First-principles data

r²SCAN+rVV10 shifted to the HSE06 gap run on N2O (space group Pnma) finished: refractive index na at 589 nm = 1.34, n (E ∥ b, λ = 589 nm) = 1.34, index of refraction along c at a wavelength of 589 nm = 2.13; vs lab value: N2O (Pa-3): refractive index 1.424 (film, at 670 nm, 70 K, two-angle laser interferometry)
r²SCAN shifted to the HSE06 gap run on BiCsO8S2 (space group R-3) finished: index of refraction at 589 nm for light polarized perpendicular to the c-axis = 1.72, index of refraction along c at a wavelength of 589 nm = 1.73
r²SCAN shifted to the HSE06 gap + spin-orbit coupling run on AcBi2Rb3Se6 (space group C2/m) finished: n(589 nm, E ⊥ ab) = 3.01, n (E ∥ b, λ = 589 nm) = 3.57, refractive index na at 589 nm = 3.59
r²SCAN+rVV10 shifted to the HSE06 gap run on BaLaAgTe3 (space group P21/m) finished: n(589 nm) at 34° from the a axis = 3.03, n at 589 nm along the indicatrix axis 48° from the crystallographic c axis = 3.09, n (E ∥ b, λ = 589 nm) = 3.13
r²SCAN shifted to the HSE06 gap run on Ag3Cl8CuNa3 (space group C2/m) finished: refractive index at 589 nm normal to the bc plane = 1.84, n (E ∥ b, λ = 589 nm) = 1.91, index of refraction along c at a wavelength of 589 nm = 2.09
r²SCAN shifted to the HSE06 gap + spin-orbit coupling run on I6ScY (space group C2) finished: n(589 nm) nearly ⊥ ab = 2.22, n (E ∥ b, λ = 589 nm) = 2.30, n(589 nm) at 3° from the a axis = 2.30
r²SCAN+rVV10 shifted to the HSE06 gap run on Cl3I4Nb3Se (space group P3m1) finished: index of refraction at 589 nm for light polarized perpendicular to the c-axis = 2.97, index of refraction along c at a wavelength of 589 nm = 2.80
r²SCAN shifted to the HSE06 gap run on Li3NdTb2Se6 (space group C2/m) finished: n(589 nm, E ⊥ ab) = 2.57, refractive index na at 589 nm = 2.72, n (E ∥ b, λ = 589 nm) = 2.72
r²SCAN+rVV10 shifted to the HSE06 gap run on MoSe2Te2W (space group P3m1) finished: index of refraction at 589 nm for light polarized perpendicular to the c-axis = 5.09, index of refraction along c at a wavelength of 589 nm = 3.75
r²SCAN shifted to the HSE06 gap run on CaCuO8W2 (space group P-1) finished: n at 589 nm along the indicatrix axis 16° from the crystallographic c axis = 1.96, n(589 nm) at 19° from the a axis = 2.14, principal refractive index at 589 nm approximately along b* = 2.21
r²SCAN+U shifted to the HSE06 gap run on Ca3Mo2O7 (space group Cc) finished: n(589 nm) at 29° from the a axis = 3.21, n (E ∥ b, λ = 589 nm) = 2.29, n at 589 nm along the indicatrix axis 29° from the crystallographic c axis = 2.53
r²SCAN shifted to the HSE06 gap + spin-orbit coupling run on Hf2O6PbSr (space group Imm2) finished: refractive index na at 589 nm = 2.25, n (E ∥ b, λ = 589 nm) = 2.26, index of refraction along c at a wavelength of 589 nm = 2.26